Computed values

At the r2SCAN meta-GGA level, LaY2Ni [P4/mmm] shows a computed band gap of 0.00 eV.

According to HSE06 hybrid DFT, Li₃Ni₂Fe₂O₈ [P1̄] has a computed band gap of 1.00 eV.

At the AM05 level, WTi₂Pt [P4/mmm] shows a computed band gap of 0.00 eV.

According to HSE06 hybrid DFT, a (112̄0)-oriented PdNi surface [P3m1] (6.6 Å film) has a computed band gap of 0.00 eV.

At the r2SCAN meta-GGA level, Ba₂₀Al₅Ru₇O₄₄ [Pm] shows a computed band gap of 0.00 eV.

At the HSE06 hybrid DFT level, Sn₂SeS₃ [Pm] shows a computed band gap of 1.77 eV.

According to r²SCAN+rVV10, NaCl-type ScBi has a computed band gap of 0.00 eV.

According to DSH, LaLiCdAs₂ [P3m1] (-1.5% biaxial strain in the (0001) plane) has a computed band gap of 1.02 eV.

At the PBE0 level, spinel FeCr₂O₄ shows a computed band gap of 3.90 eV. In the lab, FeCr2O4 (Fddd) shows a band gap of 2.5 eV (single crystal, 10 K, optical conductivity onset from reflectivity).

According to HSE06 hybrid DFT, AlVO4 [P2/c] has a computed band gap of 2.80 eV.

At the HSE06 hybrid DFT level, Ba₄Mg₄AsP₃O₂ [Amm2] (-3% biaxial strain in the (010) plane) shows a computed band gap of 0.78 eV.

At the HSE06 hybrid DFT level, C₉H₃F₅O₂ [P1̄] shows a computed band gap of 3.60 eV.

According to HSE06 hybrid DFT, K₂YbCuCl₆ [Fm3̄m] has a computed band gap of 1.30 eV.

According to r2SCAN meta-GGA, Ra₂MnZn₂As₂O₂ [I4/mmm] has a computed band gap of 0.00 eV.

At the r²SCAN+D3(BJ) level, P [Amm2] (-1% biaxial strain in the (001) plane) shows a computed band gap of 1.01 eV. Measurements on unstrained P (black phosphorus) find a band gap of 0.3 eV (layered).

According to HSE06 hybrid DFT, Eu₂MgZnAl₆ [C222] has a computed band gap of 0.00 eV.

According to HSE06 hybrid DFT, C₂H₃KN₈O₂ [P1̄] has a computed band gap of 3.69 eV.

According to HSE06 hybrid DFT, TbY₄N₅ [I4/mmm] (remark: 4f levels left out) has a computed band gap of 1.02 eV.

At the HSE06 hybrid DFT level, Ba₂Ni₃O₈ [C2/m] shows a computed band gap of 2.23 eV.

At the HSE06 hybrid DFT level, AgAlS₂ [P3m1] (-1% biaxial strain in the (10-10) plane) shows a computed band gap of 2.91 eV. Experimentally, unstrained AgAlS2 (chalcopyrite, I-42d) has a band gap of 3.13 eV.

At the rVV10 level, Hf2Ti2SSe7 [P3m1] (+2% biaxial strain in the (0001) plane, other dimensions held) shows a computed band gap of 0.00 eV.

According to r2SCAN meta-GGA, KRbNaIrBr6 [Cm] has a computed band gap of 2.09 eV.

At the HSE06 hybrid DFT level, Na₃BiNp₂Se₆ [C2/m] shows a computed band gap of 2.39 eV.

At the HSE06 hybrid DFT level, La₂WO₆ [P2₁2₁2₁] shows a computed band gap of 4.71 eV.